First-principles data

crystal, symmetry, theory, unoccupied 4f state energy measured from the Fermi energy [eV], rare-earth valence (Hubbard-I)
SmGa, Cmcm, "the Hubbard-I limit (on PBEsol, with multiplets scaled to measurement)", 1.01, 3